Simulation summary

| Formula | Symmetry | Case | Functional | Result | measured |
|---|---|---|---|---|---|
| C22H29BO4 | P1 | - | r2SCAN+rVV10 | electron DOS effective mass 5.4 mₑ; effective density of states in the conduction band at 300 K 3.2e+20 cm^-3; energy separation to the next conduction band 0.74 eV; hole effective mass mh* 8.2 mₑ; hole DOS mass mdh 10 mₑ; VB effective density of states at 300 K 8.1e+20 cm^-3 | - |
| ScMoAl | Imma | - | r²SCAN | reflectance at 450 nm 53 %; reflectance at 550 nm 56 %; reflectance at 633 nm 58 %; reflectance at 650 nm 58 % | - |
| NaAg₂AlF₆ | No. 225 | - | r²SCAN | me* 0.49 mₑ | - |
| MgCo₂F₆ | No. 146 | - | r2SCAN+U shifted to the HSE06 gap | direct-transition absorption onset at α = 1 × 10⁴ cm⁻¹ 5.58 eV; calculated E_onset − Eg 0.78 eV; direct-transition absorption onset at α = 10 × 10⁴ cm⁻¹ 7.30 eV; direct absorption coefficient at 589 nm 0.00 per μm; ideal solar cell efficiency for a 0.5 μm thick absorber with direct absorption only 0.0 % | - |
| Hf4AlC2 | Cmcm | - | r²SCAN | dNN(Hf–C) 2.26 angstrom; dNN(Hf–Al) 2.73 angstrom | - |
| Hg₃ZrS₂F₆ | No. 164 | - | HSE06 | calculated E_gap 4.85 eV | - |
| AgCuHgSiS4 | Pc | - | r²SCAN | bulk modulus 70 GPa | - |
| C₃H₆N₈ | No. 2 | P = 2 GPa | r2SCAN+rVV10 | average volume per atom 7.7 A^3/atom | C3H6N8 (P-1) at ambient pressure: volume 8.57 Å³/atom (150 K, diffraction) |
| CsPbBr₃(100) [Pm3̄m] on AlGaAs₂(100) [P4̄m2] [zincblende (110)] | - | - | r2SCAN+rVV10 with HSE06 band edges | ΔEv (CsPbBr₃ relative to AlGaAs₂) -0.45 eV | - |
| NiGeSe | No. 14 | - | r²SCAN | electronic density of states at the Fermi level N(EF) 0.13 per eV per atom | - |
| ZrMn2 | P63/mmc | - | r²SCAN | Zr 4d electron count per atom (filled states) 3.3; mean energy of the filled zirconium 4d states measured from the Fermi level -1.62 eV; Mn 3d electron count per atom (filled states) 5.6; mean energy of the filled manganese 3d states measured from the Fermi level -2.80 eV | - |
| TiPd₄Au₃ | No. 12 | substitutional indium impurity at the gold site (next to 4 Au and 8 Pd), 1 in every 12 substituted | OFR2 | electronic density of states near the Fermi level (within about 0.4 eV) 0.508 states/eV per atom | - |
| Ba4PtAg2 | C2/m | - | HSE06 | calculated E_gap 0.00 eV | - |
| LaWF₆ | No. 225 | - | r²SCAN | formation energy -3.01 eV per atom | - |
| AgCd₂InSe₄ | No. 121 | - | PBEsol | formation energy -0.47 eV per atom | - |
| MgCdZn₄Se₆ | No. 156 | - | PBEsol | directional harmonic mean hole mass ⟨1/mh*⟩⁻¹ 0.341 mₑ | - |